We ran HSE06+BSE on zircon-type scandium phosphate and found that its lowest direct exciton binding energy is 1.090 eV, its lowest bright exciton energy is 5.839 eV and its index of refraction at 589 nm (excitons included) is 1.941.
We ran HSE06+BSE on magnesium orthogermanate (Mg2GeO4) [P-3m1] (with the lattice vectors of Mg2SiO4) and found that its lowest direct exciton binding energy is 0.981 eV and its index of refraction at 589 nm (excitons included) is 1.788. As measured, unstrained Mg2GeO4 (Fd-3m) has a refractive index of 1.769 (powder, at 589 nm, grain immersion in white light).
When strontium metaniobate (SrNb2O6) [P-31m] is calculated with HSE06+BSE, the lowest direct exciton binding energy is 1.013 eV, the lowest bright exciton energy is 4.437 eV and the index of refraction at 589 nm (excitons included) is 2.207.
When KNa2PO3S [Cm] is calculated with HSE06+BSE, the lowest direct exciton binding energy is 1.496 eV, the lowest bright exciton energy is 4.654 eV and the index of refraction at 589 nm (excitons included) is 1.788.
When AsF4 [P1] (at 4.5 gigapascals) is calculated with G0W0+BSE, the lowest direct exciton binding energy is 2.843 eV, the lowest bright exciton energy is 6.280 eV and the index of refraction at 589 nm (excitons included) is 1.610.
When MgInF5 [Immm] is calculated with HSE06+BSE, the lowest direct exciton binding energy is 2.108 eV, the lowest bright exciton energy is 4.552 eV, the energy at which optical absorption first reaches 10 per micrometre is 4.458 eV, the 589 nm reflectivity is 3.679 % and the n at 589 nm is 1.475.
When Rb2LiNF6 [Fm-3m] is calculated with HSE06+BSE, the lowest direct exciton binding energy is 2.483 eV and the lowest bright exciton energy is 2.500 eV.
When BaSiF6 [Fm-3m] (+4.5% biaxial strain in the (001) plane, other dimensions held) is calculated with HSE06+BSE, the lowest direct exciton binding energy is 2.172 eV, the lowest bright exciton energy is 7.070 eV and the index of refraction at 589 nm (excitons included) is 1.364.
We ran G0W0+BSE on lithium azide (LiN3) [R-3m] and found that its lowest direct exciton binding energy is 3.261 eV and its index of refraction at 589 nm (excitons included) is 1.696.
We ran HSE06+BSE on FrBe2BO3F2 [R32] (-2% (0001) biaxial strain) and found that its lowest direct exciton binding energy is 0.866 eV and its index of refraction at 589 nm (excitons included) is 1.593.
We ran HSE06+BSE on CH3Cl [Cmc21] (at 3 gigapascals) and found that its lowest direct exciton binding energy is 2.284 eV, its lowest bright exciton energy is 6.594 eV and its index of refraction at 589 nm (excitons included) is 1.789.
When CH8N4O4Te [P-1] (+2% (100) biaxial strain) is calculated with HSE06+BSE, the lowest direct exciton binding energy is 2.063 eV and the lowest bright exciton energy is 3.413 eV.